First-principles data

compound, space group, system, functional, result, experiment
HgZn₂Te₃, Imm2, temperature: 300, r2SCAN+rVV10, "κL,c(300 K) from DFT (r2SCAN) + phonon BTE 1.97 W m-1 K-1", -
Sc₂NiPt₉, P4/mmm, -, r²SCAN, d ln μ/d ln V of the magnetic moment μ 1.18; hydrostatic bulk modulus 223 GPa, -
yttrium oxytungstate, C2/m, -, r²SCAN, mean atomic volume 13 Å3/atom, Y2WO6 (P212121): volume 12.98 Å³/atom (diffraction)
Fe₃Co₂Rh₃, R3̄m, -, r²SCAN, mean atomic volume 13 Å3/atom, -